Calculated properties

Calculations on AgAuIr2Sn8 (I4/mmm) with HISS yield a volume of 22.8 Å³/atom.
With HSE06, we obtain for SrNpO4 (Cmmm) a theoretical E_g of 3.39 eV.
With HSE06, we obtain for Na2Cu2F7 (Imma) a theoretical E_g of 0.87 eV.
With r2SCAN, we obtain for B2GeNb5 (I4/mcm) a volume of 14.4 Å³/atom.
Calculations on AlRu (R-3m) with r2SCAN yield a density of states within about 0.4 eV of the Fermi energy of 0.746 states/eV per atom, a Voigt–Reuss–Hill shear modulus of 116.5 GPa, an E_VRH of 297.8 GPa, an elastic constant C11 of 389.6 GPa, an elastic constant C12 of 147.2 GPa and an elastic constant C13 of 132.8 GPa. When AlRu (Pm-3m) is measured, the shear modulus is 106 GPa (polycrystal, experimental column of Table 8) and the Young's modulus is 267 GPa.
With rev-vdW-DF2, we obtain for beta-Ga2Se3 (Cc) a mass density of 4.98 g/cc and an energy above the lowest-energy combination of other phases of -22 meV per atom.
Calculations on La2Pt3Si4Zn (P-4m2) with r2SCAN yield an interband contribution to ε_2 at 3 eV of 12 and an interband contribution to ε_2 at 5 eV of 8.6.
With r2SCAN, we obtain for Tm2Au2Sn (P42/mnm) a formation energy from the elements of -0.94 eV/atom.
With r²SCAN+rVV10, we obtain for AlCY (Cmcm) a volume-normalized absorption cross section of a small nanosphere in water (400–700 nm) of 13 μm²/μm³ and a volume-normalized absorption cross section of a small nanosphere in water (700–1350 nm) of 6.3 μm²/μm³.
Calculations on Li_Cd in CdTe (in the growth that favours it most) with r²SCAN+rVV10 with HSE06 band edges yield a formation energy at the VBM for charge state +1 of 1.30 eV, a formation energy at the VBM for charge state 0 of 0.90 eV and a formation energy at the VBM for charge state -1 of 0.98 eV.
Calculations on neutral Ag_Al (next to 4 Ag and 8 Al) in Ag3Al5 (P2/m) (32-atom cell) with r2SCAN yield a density of states within about 0.4 eV of the Fermi energy of 0.302 states/eV per atom.
With r²SCAN+SOC, we obtain for holes in the valence band of BaGeO5Sn (C2/c) a thermoelectric power (TEP) at room temperature with doping of 1e+18 per cubic centimetre of 708 μV K⁻¹, a thermoelectric power (TEP) at room temperature with doping of 1e+19 per cubic centimetre of 510 μV K⁻¹, a thermoelectric power (TEP) at room temperature with doping of 1e+20 per cubic centimetre of 312 μV K⁻¹ and a thermoelectric power (TEP) at room temperature with doping of 1e+21 per cubic centimetre of 118 μV K⁻¹.
Calculations on BaGa2Ge2O8 (C2/c) with r2SCAN yield a hole mass 16° off [10−1] of 14 mₑ and a hole mass 9° off [101] of 40 mₑ.
With r2SCAN, we obtain for O4SrTe (Pbcn) an average Sr vibrational frequency ω_av of 130 1/cm, an average Te vibrational frequency ω_av of 251 1/cm and an average O vibrational frequency ω_av of 448 1/cm.
Calculations on C30H22 (P-1) with r²SCAN+SOC yield a hole-band spin splitting of 0.00 meV, a valence-band spin-splitting strength α_v of 0.00 eV Å, a conduction-band spin splitting of 0.00 meV and a spin-splitting coefficient α for conduction electrons of 0.00 eV Å.
Calculations on AlTa3 (Cmcm) with r2SCAN yield an orbital-resolved DOS at E_F for Ta 5d (eV⁻¹ per Ta atom) of 0.44 and an orbital-resolved DOS at E_F for Al 3p (eV⁻¹ per Al atom) of 0.13.
With evGW0, we obtain for Zn3P2S8 (P-4n2) (on the r2SCAN structure) a theoretical E_g of 4.33 eV. As measured, it has a band gap of 3.12 eV (optical).
Calculations on AgCs2F6Ir (Fm-3m) with r2SCAN yield a volume of 17.6 Å³/atom.
With r2SCAN, we obtain for Ca7Pd2Au2 (Imm2) an orbital-resolved DOS at E_F for Ca 3d (eV⁻¹ per Ca atom) of 0.35, an orbital-resolved DOS at E_F for Pd 4d (eV⁻¹ per Pd atom) of 0.067 and an orbital-resolved DOS at E_F for Au 5d (eV⁻¹ per Au atom) of 0.027.
With r2SCAN, we obtain for Hf5Ru6Sn (Immm) a reflectivity (450 nm) of 47 %, a reflectivity (550 nm) of 49 %, a reflectivity (633 nm) of 49 % and a reflectivity (650 nm) of 50 %.
With r²SCAN+U, we obtain for MnMoO6Sr2 (I4/m) a mean net atomic charge of Sr from Bader analysis of 1.64 e, a mean net atomic charge of Mn from Bader analysis of 1.58 e, a mean net atomic charge of Mo from Bader analysis of 2.89 e and a mean net atomic charge of O from Bader analysis of -1.29 e.
Calculations on MgGeP2 (I-42d) with r2SCAN yield a Tr(ε_∞)/3 of 8.40, an average total dielectric constant (electronic + ionic) of 10.6, an average polar phonon energy of 49 meV and a mean energy of the phonon modes ⟨E_ph⟩ of 31 meV.
With HSE06, we obtain for V_Si in O4SiZn2 phase II (remark: further charges may be stable) a (-2/-4) thermodynamic transition level above the valence band edge of 4.04 eV and a (-2/-4) thermodynamic transition level below the conduction band edge of 0.69 eV.
Calculations on AlGaRb2Te4 (Fddd) with r²SCAN+rVV10 yield a V_zz(Rb) of 2.27 ×10²¹ V/m², an electric field gradient asymmetry η at the rubidium nucleus of 0.86, a Rb quadrupolar coupling magnitude of 7.32 MHz, a highest zero-field quadrupole resonance frequency of the Rb nuclei of 4.08 MHz, a V_zz(Ga) of -0.51 ×10²¹ V/m² and an electric field gradient asymmetry η at the gallium nucleus of 0.27.
With LDA, we obtain for ZnZr(111) (Pm-3m) a work function φ of 4.17 eV.
Calculations on La2PRh6 (Fm-3m) with r2SCAN yield a reflectivity (450 nm) of 43 %, a reflectivity (550 nm) of 45 %, a reflectivity (633 nm) of 54 % and a reflectivity (650 nm) of 54 %.
Calculations on Si2Sr2Tl (Cmmm) with r2SCAN yield an orbital-resolved DOS at E_F for Sr 4d (eV⁻¹ per Sr atom) of 0.36, an orbital-resolved DOS at E_F for Tl 6s (eV⁻¹ per Tl atom) of 0.064, an orbital-resolved DOS at E_F for Tl 6p (eV⁻¹ per Tl atom) of 0.49 and an orbital-resolved DOS at E_F for Si 3p (eV⁻¹ per Si atom) of 0.30.
With r²SCAN with HSE06 band edges, we obtain for O_F in Ba3F3N (P21/m) (site 2e at 0.01 0.25 0.11, in equilibrium with the phases into which the crystal would decompose) (remark: further charges may be stable) a formation energy at the VBM for charge state -1 of 1.78 eV.
Calculations on Nb7Ti (I4/mmm) with HSEsol (remark: doubtful: the k-mesh, or the interpolation on it, may be too coarse) yield a Voigt–Reuss–Hill shear modulus of 23.39 GPa, an E_VRH of 67.25 GPa, an elastic constant C11 of 213.2 GPa, an elastic constant C12 of 178.3 GPa and an elastic constant C44 of 9.69 GPa.
Calculations on Sc(SO4)Cl (P4/nmm) with r²SCAN shifted to the HSE06 gap yield a n_o(589 nm) of 1.71 and an index of refraction along c at a wavelength of 589 nm of 1.81.
Calculations on P3Rh4TiY2 (P-4m2) with r2SCAN yield an elastic modulus c11 of 227 GPa, an elastic modulus c12 of 154 GPa, an elastic modulus c13 of 130 GPa, an elastic modulus c33 of 255 GPa, an elastic modulus c44 of 52.7 GPa and an elastic modulus c66 of 106 GPa.
With r²SCAN+U, we obtain for Mn2O3 (C2/c) a mass density of 3.70 g/cc. As measured, Mn2O3 (phase not stated) has a density of 4810 kg/m³.